Calculated properties

With HSE06+BSE, we obtain for RbAu2PS4 [I222] (on the lattice of RbAu2PSe4) a binding energy of the lowest direct exciton of 0.716 eV.
With HSE06+BSE, we obtain for YbYO4 [Cm] a binding energy of the lowest direct exciton of 2.295 eV and a refractive index at 589 nm with excitons of 2.014.
Calculations on LaScO3 [P63/mmc] with HSE06+BSE (remark: doubtful) yield a binding energy of the lowest direct exciton of 0.544 eV and a refractive index at 589 nm with excitons of 2.112. In the lab, LaScO3 (Pnma) shows a refractive index of 2.15 (film, ellipsometry at 400 nm).
With HSE06+BSE, we obtain for tetragonal PbTiO3 a binding energy of the lowest direct exciton of 0.478 eV and a refractive index at 589 nm with excitons of 2.543. As measured, PbTiO3 (P4mm) has a refractive index of 2.6977 (at 589 nm).